{"formula": "α-calcium difluoride", "measured": "smallest direct gap 12.1 eV (far-UV reflectance)", "xc": "revTPSS", "calculated smallest valence-to-conduction band gap at the same k-point [eV]": 7.736}
{"formula": "CuGaO2 (dopant: Mg, doping density: 10^20.55/cm³, growth: 570 °C at anion share 0.7 and Cu share 1)", "xc": "r²SCAN", "log10 of the hole concentration in cm⁻³": 19.07}
{"formula": "MgCd2ZnS4", "sg": "Pm, monoclinic", "case": "point defect Cl_S (next to 3 Cd and 1 Zn), 25% Cl", "xc": "DFT-r2SCAN", "calculated widest band gap in the vicinity of the Fermi level [eV]": 1.007, "calculated occupied-unoccupied gap [eV]": 0.000}
{"formula": "Ba2LaBiO6", "sg": "R-3, rhombohedral", "xc": "DFT-r2SCAN", "formation energy [eV per atom]": -2.60}
{"formula": "Tl2AgCuTe2", "sg": "Pmc21, orthorhombic", "xc": "r²SCAN+rVV10", "density [g/cm³]": 8.96, "energy above the convex hull of competing phases [meV per atom]": 30, "atomisation energy per atom [eV per atom]": 3.04}
{"formula": "Li2CrMoO4", "sg": "Imma", "xc": "r²SCAN+U", "density [g/cm³]": 4.93, "energy above the convex hull of competing phases [meV per atom]": 17}
{"formula": "NbRhCo2", "sg": "P4/mmm, tetragonal", "xc": "DFT-PBE", "mean density of states in a window of roughly ±0.2 eV centred on E_F [states/eV per atom]": 0.863, "mean Fermi velocity ⟨v_F⟩ [10⁵ m/s]": 3.147}
{"formula": "nickel diarsenide", "sg": "Fm-3m, cubic", "case": "+0.5% uniaxial strain along [110]", "xc": "DFT-PBE", "remark": "without LO-TO splitting", "highest optical phonon frequency at Γ [1/cm]": 168}
{"formula": "K2Ba2OTe2", "sg": "I4/mmm, tetragonal", "xc": "DFT-HSE06", "calculated energy band gap [eV]": 3.28}
{"formula": "Zn2SeTe", "sg": "P-4m2", "xc": "DFT-PBEsol", "mean atomic volume [A^3/atom]": 25.1}
{"formula": "Al4As3P", "sg": "P-43m, cubic", "xc": "DFT-r2SCAN", "formation energy [eV per atom]": -0.66}
{"formula": "silver bismuth sulphide", "sg": "R-3m, rhombohedral", "case": "(11-20) surface plane, 8.1 Å film", "xc": "PBE0@PBE", "calculated smallest valence-to-conduction band gap at the same k-point [eV]": 2.400}
{"formula": "cadmium(II) telluride", "measured": "electron mass 0.096 m_e (cubic)", "xc": "WC", "conduction-band effective mass [m₀]": 0.05}
{"formula": "CaY2Te3", "sg": "Immm, orthorhombic", "xc": "r²SCAN+rVV10", "width of the transparency window above the lowest plasmon [eV]": 0.00, "energy width of the hyperbolic regime [eV]": 0.00, "CIE 1976 a,b chroma": 17, "L*": 39, "red–green coordinate a*": 11, "b* color value (+ yellow, − blue)": -13}
{"formula": "Zr2FeSb2", "sg": "Pmn21, orthorhombic", "xc": "DFT-r2SCAN", "density [g/cm³]": 7.44, "atomisation energy per atom [eV per atom]": 4.84, "total DOS at the Fermi energy [per eV per atom]": 0.235}
{"formula": "CsAl2F7", "sg": "Pmma, orthorhombic", "xc": "r²SCAN+rVV10", "formation energy [eV per atom]": -3.77}